DFT results

1. Mn5Cr4O12 in P-1: r2SCAN+U elastic constant (C45) 5.0 GPa, elastic constant (C46) 4.2 GPa, elastic constant (C56) -2.5 GPa
2. LuPdSn in P-62m, 119Sn Mössbauer spectroscopy: r2SCAN isomer shift against CaSnO3 or SnO2 (Sn) 1.67 mm/s, quadrupole splitting (Sn) 0.73 mm/s, field gradient Vzz (Sn) -8.30 ×10²¹ V/m², field gradient's asymmetry (Sn) 0.65
3. Hf3TiN4 in R-3m: r2SCAN volume 11.1 Å³/atom
4. MgIn8Sn2 in P4/mmm, 119Sn Mössbauer spectroscopy: r2SCAN isomer shift against CaSnO3 or SnO2 (Sn) 2.86 mm/s, quadrupole splitting (Sn) 0.30 mm/s, field gradient Vzz (Sn) -3.60 ×10²¹ V/m², field gradient's asymmetry (Sn) 0.00
5. W3Fe5 in P4/mmm: EAM (force field) lowest optical phonon at the zone centre (negative if imaginary) 75.93 cm⁻¹
6. La2NiCoO6 in R-3: r2SCAN+U energy above hull 0.0 meV/atom, density 7.12 g/cm³
7. ZnGeAsP in Cc, valence-band holes: r2SCAN + spin-orbit coupling Seebeck coefficient at 300 K (doping 1e+18 per cm³) 402 μV/K, Seebeck coefficient at 300 K (doping 1e+19 per cm³) 233 μV/K, Seebeck coefficient at 300 K (doping 1e+20 per cm³) 116 μV/K, Seebeck coefficient at 300 K (doping 1e+21 per cm³) 41 μV/K
8. Na4Al3Ge3O12Cl in P-43n: r2SCAN highest polar longitudinal frequency 930 cm-1
9. MgNiIr in Imma: r2SCAN shear modulus 76.9 GPa, Young's modulus 202 GPa, Poisson ratio 0.31, density 10.5 g/cm³, hydrostatic bulk modulus 174 GPa, universal anisotropy index 0.41
10. Re2O5(SO4)2 in Pba2: r2SCAN+rVV10 mean Bader basin volume (Re) 9.4 Å³, mean Bader basin volume (S) 3.6 Å³, mean Bader basin volume (O) 15.3 Å³
11. Zr2Cu2In in P42/mnm: r2SCAN rms displacement along one axis at 298 K (Zr) 0.073 Å, rms displacement along one axis at 298 K (Cu) 0.080 Å, rms displacement along one axis at 298 K (In) 0.081 Å
12. hexagonal ErSi2: r2SCAN permittivity at 633 nm (ε1) -20, permittivity at 633 nm (ε2) 26
13. AgNO3 in R3c: r2SCAN electronic permittivity 3.42, ionic permittivity 4.04, refractive index 1.85, birefringence 0.358, reflectance below the gap 0.089, electronic polarisability 6.70 Å³ per formula unit; vs expt.: AgNO3 (Pbca): refractive index = 1.744 (293 K)
14. HfRu on GaN(000-1): r2SCAN with HSE06 band edges (remark: this method failed its lab check) electron barrier 1.57 eV, hole barrier 1.59 eV
15. Ag4TeO5 in I4/m, conduction electrons: r2SCAN + spin-orbit coupling (remark: The undoped crystal's own electrons and holes change the coefficient by 10 μV/K or more up to 10¹⁹ per cm³ at 300 K, up to 10¹⁹ at 600 K and up to 10²⁰ at 900 K, and the second set's often at heavier doping and lower temperature too. Those values hang on the gap, and on giving electrons and holes the same relaxation time. r2SCAN usually makes a gap too narrow. HSE06 gives these bands a gap of 0.86 eV) Seebeck coefficient at 300 K (doping 1e+18 per cm³) -187 μV/K, Seebeck coefficient at 300 K (doping 1e+19 per cm³) -185 μV/K, Seebeck coefficient at 300 K (doping 1e+20 per cm³) -68 μV/K
16. Y2AlSi2 in Immm, +0.5% biaxial strain in the (001) plane: PBEsol density of states within about 0.2 eV of the Fermi level 0.492 states/eV per atom, energy relative to the unstrained cell 0.548 meV/atom, mean in-plane stress, positive in tension 0.902 GPa
17. In3AsP2 in Cc, O on P's site, site 4a at 0.38 0.42 0.13: r2SCAN+rVV10 with HSE06 band edges transition level above valence band (+1/0) 0.98 eV, transition level below conduction band (+1/0) 0.08 eV
18. SrAl2Si2 in P6_3/mmc: r2SCAN bulk modulus 63 GPa; vs expt.: SrAl2Si2 (alpha, trigonal CaAl2Si2-type, P-3m1): bulk modulus = 64 GPa (powder, 300 K, high-pressure synchrotron XRPD)
19. RbScGeCl6 in P312, -0.75% biaxial strain in the (10-10) plane: HSE06 lowest optical phonon at the zone centre (negative if imaginary) 17.00 cm⁻¹
20. La3CoAg in C2/m: r2SCAN states at the Fermi level per eV per atom of its element (La 5d) 0.77, states at the Fermi level per eV per atom of its element (La 4f) 0.085, states at the Fermi level per eV per atom of its element (Co 3d) 0.31, states at the Fermi level per eV per atom of its element (Ag 4d) 0.043
21. Ba2Au2Ge in C2/m: r2SCAN states at the Fermi level 0.37 per eV per atom
22. Ba2Cu6GaSi in R-3m: r2SCAN electrons per atom (filled shells, Ga 4p) 3.2, band centre from the Fermi level (filled shells, Ga 4p) -2.27 eV, electrons per atom (filled shells, Si 3p) 3.8, band centre from the Fermi level (filled shells, Si 3p) -3.38 eV
23. a-O71.43Ta28.57, nickel interstitial (Ni(i)), mean over sites, Fermi level at the valence band's top, against fcc Ni: r2SCAN (remark: the same calculation in HSE06 failed its lab check; a learned potential made the glass) formation energy (charge +3) -4.39 eV, formation energy (charge +2) -3.86 eV, formation energy (charge +1) -1.42 eV, formation energy (charge 0) 1.86 eV
24. AgInP2Se6 in P-31c, oxygen replacing selenium (O(Se)), in the growth that favours it most: r2SCAN+rVV10 with HSE06 band edges formation energy with Fermi level in mid gap 0.73 eV